formula, source, unit-cell volume
"MoO3 (Pnma, Z = 4, diffraction)", measured, "200 Å³, or 12.50 Å³ per atom"
"LiSiNO (Pca21, 16 atoms per cell)", measured, "157.4 Å³, or 9.84 Å³ per atom"
"Ni3Ti (η (hexagonal), P63/mmc, Z = 4)", measured, "187.6 Å³, or 11.72 Å³ per atom"
"ErMn12 (I4/mmm, Z = 2, diffraction)", measured, "345.7 Å³, or 13.30 Å³ per atom"